Computed values

Task: estimate the vdW-DF3-opt1 result for HfPdSi in P-6m2.
Answer: formation energy -0.83 eV/atom

Experiment gives Ag0.5Au0.5 (alloy, Fm-3m) a formation enthalpy of -0.95 kcal/mol (solid solution).
Task: estimate the r²SCAN result for L10 AgAu.
Answer: formation energy -0.08 eV/atom

Task: estimate the r²SCAN result for SrCdOSe in P6$_3$mc.
Answer: formation energy -1.87 eV/atom

Q: What does r²SCAN give for Rb$_2$PdC$_2$ in P-3m1?
A: The formation energy is -0.04 eV/atom.

When HfNi3 (P63/mmc) is measured, the formation enthalpy is -200 kJ/mol.
Q: What does r²SCAN give for HfNi$_3$ in R-3m?
A: The formation energy is -0.50 eV/atom.

Task: estimate the HSE result for VAu2 in I4/mmm (remark: not the ground state).
Answer: formation energy -0.28 eV/atom

Q: What does DFT-LDA give for Al4Si4Te3Se in Pm (remark: doubtful: it includes the strain energy of another functional's geometry)?
A: The formation energy is -0.27 eV/atom.

Task: estimate the PET-OMat-S (machine-learned potential) result for TaNb$_2$Ru in F-43m.
Answer: formation energy -0.22 eV/atom

Task: estimate the r2SCAN+rVV10 result for CsGa2Bi2 in I4/mmm.
Answer: formation energy -0.27 eV/atom

Task: estimate the optB88-vdW result for ReMo$_2$Se$_2$Te$_4$ in P-6m2 (remark: doubtful: it includes the strain energy of another functional's geometry).
Answer: formation energy -0.13 eV/atom

Task: estimate the r²SCAN result for Sc3IrSi3 in C2/m.
Answer: formation energy -1.00 eV/atom

Q: What does HSE give for Ba$_3$AlN$_3$ in P-1?
A: The formation energy is -0.72 eV/atom.

Q: What does r²SCAN give for Ti$_{10}$Ga$_6$C in P-31m?
A: The formation energy is -0.59 eV/atom.

Task: estimate the r²SCAN result for Sc$_2$HfFe in Cmcm.
Answer: formation energy 0.03 eV/atom

Task: estimate the r2SCAN-L result for MoSiC$_2$ in R3m (remark: doubtful: it includes the strain energy of another functional's geometry).
Answer: formation energy 0.22 eV/atom

Task: estimate the r2SCAN+U result for KNiO$_2$ in C2/c.
Answer: formation energy -1.23 eV/atom